Calculated properties

Q: What does HISS give for FeC2N2S2 [C2/m] (-0.75% uniaxial strain along [100]) (remark: not the ground state)?
A: The largest spin moment on one atom is 3.489 μB.
In the lab, unstrained FeC2N2S2 (C2/m) shows an ordered moment of 4.95 μB (for Fe, 10 K, neutron powder diffraction).